With hybrid DFT (HSE06), we obtain for BaZnO2 in P3121 a theoretical smallest valence-to-conduction band separation at the same k-point of 3.96 eV. With PBEsol+D3(BJ), we obtain for zinc-blende BP a theoretical minimum direct energy gap of 3.412 eV. Experiment gives BP (F-43m) a smallest direct gap of 4.25 eV (film, photo- and electroreflectance). With DFT (PBEsol), we obtain for tetragonal Lu₂ZrSb₂ in P4/nmm, No. 129 a magnetization M of 0.0 μB per atom. Calculations on tetragonal Zr₃SiO₈ in I4̄2m, No. 121 with DFT (r2SCAN) yield a ΔE_f of -3.5 eV atom⁻¹. With HSE03, we obtain for the (110) surface of HfZrO4 in I41/a (3.6 Å film) a theoretical minimum direct energy gap of 5.068 eV. With DFT (r2SCAN), we obtain for CsCl-type BePd a C44 of 85.97 GPa, a directionally averaged bare plasma frequency of 7.268 eV, a (ρλ)_avg over directions of 7.811 10⁻¹⁶ Ω m², a Poisson's ratio ν_H in the Hill approximation of 0.336, a polycrystalline P-wave velocity of 5.684 km/s and a polycrystalline transverse sound velocity of 2.826 km/s. Calculations on tetragonal Li₂CN₂ in I4/mmm, No. 139 with HSE06@PBE yield a theoretical E_g of 4.8 eV. With DFT (r2SCAN), we obtain for tetragonal RuB in I4₁md, No. 109 a ΔE_f of -0.3 eV atom⁻¹. With DFT (r2SCAN), we obtain for GdPt3B2 in P6/mmm an average volume per atom of 14 Å3/atom. With DFT (PBEsol), we obtain for Ti3SiCN3 in P4mm an electronic density of states near the Fermi level (within about 0.2 eV) of 0.296 states/eV per atom. With PBE+D3(BJ), we obtain for a 2D form of rhombohedral TiZrNTe₂ in R3m, No. 160 (2-layer slab) an energy of cleavage of 0.6 J/m². Calculations on a 2D form of 3R-WS₂ in R3m, No. 160 (3-layer slab) with r2SCAN+D3(BJ) yield an energy of cleavage of 0.5 J/m².